Computed values

orthorhombic MgV2O5 in Cmcm
functional: r2SCAN+U
calculated bandgap energy: 2.3 eV

tetragonal HfVNbN3 in I4mm
functional: PBE
calculated bandgap energy: 0.0 eV

LuYF6 in P-3
functional: HSE06
calculated bandgap energy: 10.5 eV

Li2BaGeS4 in I-42m
functional: an optimally tuned hybrid with spin-orbit coupling
calculated bandgap energy: 4.0 eV
experiment: band gap 3.66 eV (powder)